First-principles data

When PtO (space group Fm-3m) is calculated with OFR2, the density of states within about 0.2 eV of the Fermi level is 0.564 states/eV per atom, the mean Fermi velocity is 7.971 10⁵ m/s and the energy relative to the P42/m structure is 740.7 meV/atom.
In the lab, MnGa4 (Im-3m) shows an ordered moment of 0.8 μB (for Mn, at 1.5 K, by neutron powder diffraction, on a polycrystal). When MnGa4 (space group Im-3m) (under biaxial strain of +1% in the (110) plane) is calculated with HSE (remark: not the ground state), the density of states within about 0.2 eV of the Fermi level is 0.239 states/eV per atom, the spin polarisation near the Fermi level is 58.76 % and the largest spin moment on one atom is 1.662 μB.